In experiments on Mn3As2 (C2/m), the ordered moment is 4.48 μB (for Mn, give or take 0.13, the largest of four Mn sites, at 3 K, by neutron diffraction, on a powder) and the saturation moment per atom is 0.1938 μB (magnetometry). r2SCAN gives Mn3As2 [F-43m] a highest magnetic moment on any atom of 4.16 μB, a μ_0M_s of 0.00 T and an energy of the lowest non-ferromagnetic order relative to the ferromagnetic state of -288 meV per magnetic atom.

Experiment gives Mg0.2Zn0.8O (wurtzite, P63mc) a band gap of 3.58 eV (film, 300 K, UV-Vis transmittance and reflectance). PBEsol gives a neutral missing O atom (site 4 of 5) in ordered Mg0.2Zn0.8O [R3m] (30 atoms per supercell) a calculated largest gap near E_F of 0.631 eV and a calculated energy separation between the highest filled and lowest empty states of 0.631 eV.

Experimentally, CdTe (F-43m) has a Poisson's ratio of 0.4, a longitudinal speed of sound of 3.08 km/s, a transverse speed of sound of 1.7 km/s (zincblende, 300 K) and a Debye temperature of 160 K (cubic). PBEsol gives zinc blende CdTe a ν_VRH of 0.347, a longitudinal wave speed c_L in a polycrystal of 3.212 km s⁻¹, a v_t (polycrystal) of 1.553 km s⁻¹ and a Debye temperature from elastic constants of 160.1 K.

r2SCAN gives CrHfS2 [Cmcm] a mass per unit volume of 7.30 g/cm3, an E_hull (compound itself excluded from the hull) of 78 meV atom⁻¹, a cohesive energy E_c of 5.21 eV per atom and a DOS(E_F) of 0.23 per eV per atom.

r2SCAN+D3(BJ) gives a sheet of ThTe2I2 [C2/m] (1 monolayer) a cleaving energy of 0.22 J m-2.

rVV10 gives a neutral Sb-on-Te antisite defect (site 5 of 5) in Ge2InSbTe5 [P3m1] (36 atoms per supercell) an average outward movement of the atoms coordinating the defect site of -0.059 angstrom and a maximum displacement of a host atom from its unrelaxed position of 0.120 angstrom.

PET-OMAD-S (machine-learned potential) gives La6AlInN2 [Fm-3m] a VRH shear modulus G of 30.60 GPa, an E_Hill of 79.35 GPa, a frequency of the highest optical mode at Γ in the computed cell of 329.9 cm^-1, a La3InN–La3AlN mixing energy (Pm-3m endmembers as reference) of -0.340 meV atom⁻¹, a ν_VRH of 0.297 and a longitudinal wave speed c_L in a polycrystal of 4.083 km s⁻¹.

In the lab, unstrained InP (zinc-blende, F-43m) shows a band gap of 1.29 eV. HSE03 gives cubic InP [F-43m] (ε_[111] = +2.4%, uniaxial) a calculated bandgap of 1.12 eV.

HSE06 gives Cs2ZnSnS4 [C2] a calculated minimum direct band gap of 3.66 eV.

HSE06 gives MgTeO3 [P6_322] a calculated minimum direct band gap of 4.81 eV.

diffusion Monte Carlo on cohesion (with LDA's fixed nodes) gives Be3As2 [I-42d] a DMC atomization energy per atom of 3.32 eV per atom.

r2SCAN predicts that Fe11Co3Pt2 [Pm-3m] has a cell volume per atom of 12.3 A^3/atom.

DD-r2SCANH with spin-orbit coupling gives Cs2RbCoCl6 [Fm-3m] a calculated bandgap of 5.33 eV.

Experimentally, VO (cubic, defect NaCl type, Fm-3m) has a density of 5.76 g/cm³. r2SCAN+U predicts that VO [Pbcm] has a mass per unit volume of 5.57 g/cm3 and an E_hull (compound itself excluded from the hull) of 34 meV atom⁻¹.

WC gives BaNbSbO6 [P312] a harmonic average of the effective mass of holes over crystal directions of 2.090 mₑ.

PBEsol gives L12 Pt3In (ε_biax = -1.5% in the (001) plane) a N(E) within ~0.2 eV of E_F of 0.725 states/eV per atom, an average v_F of 3.971 10⁵ m/s, an orientationally averaged unscreened plasma frequency of 4.924 eV, an in-plane Drude plasma frequency of 5.020 eV, a ħω_p,c of 4.726 eV and an orientation-averaged ρλ product of 9.407 10⁻¹⁶ Ω m².

LDA (VWN) predicts that a sheet of ZrCl [R-3m] (3-layer) (remark: doubtful) has a N(E) within ~0.2 eV of E_F of 0.248 states/eV per atom.

HSE06 gives LuAcWO6 [P6_322] a calculated bandgap of 4.66 eV.

r2SCAN+rVV10, averaged at 300 K predicts that defect chalcopyrite ZnGa2Te4 has a ⟨m_h*⟩ of 0.50 mₑ.

PBEsol gives TiNb2Al8 [C2/m] a calculated bandgap of 0.00 eV.

r2SCAN+rVV10 gives UVO5 [P2221] a highest magnetic moment on any atom of 0.86 μB and a μ_0M_s of 0.00 T.

G₀W₀@r2SCAN gives CdMn3O4 [R-3m] (start: r²SCAN) a QP gap E_g from r2SCAN-based G0W0 of 1.50 eV, a minimum spin-conserving direct band gap (r2SCAN+G0W0) of 1.50 eV, an exchange splitting of the conduction band minimum from G0W0 on top of r2SCAN of 0.00 eV and a spin splitting ΔE_VBM (G₀W₀/r²SCAN) of 0.00 eV.

HSE06 predicts that Cd3BeTe4 [P-43m] has a calculated bandgap of 2.03 eV.

r2SCAN, from the optical spectrum gives HfTe4 [P4/nmm] a free-carrier plasma frequency ω_p of 5.65 eV.